DFT results

- ilmenite NaBiO3 in R-3: r²SCAN+rVV10 mean atomic volume 14.1 Å³/atom; vs expt.: volume = 14.30 Å³/atom (diffraction)
- La₂MnO₂Cl₄ in P-4m2, No. 115: r²SCAN+rVV10 mean atomic volume 21.1 Å³/atom
- Hf₂CP in P-3m1, No. 164: r²SCAN mean atomic volume 15.2 Å³/atom
- PbCO₃ in Cc, No. 9: r²SCAN mean atomic volume 14.2 Å³/atom; vs expt.: PbCO3 (Pnma): volume = 13.50 Å³/atom (diffraction)
- TaSiCl₈ in Pm, No. 6: r²SCAN+rVV10 mean atomic volume 26.1 Å³/atom
- gamma-TeO₂: HSE mean atomic volume 16.5 Å³/atom; vs expt.: volume = 15.23 Å³/atom (diffraction)
- Cs₅CuSe₃ in R3m, No. 160: GGA-PBE mean atomic volume 49.2 Å³/atom
- Mn2MoGa in Fm-3m: GGA-PBEsol mean atomic volume 12.3 Å³/atom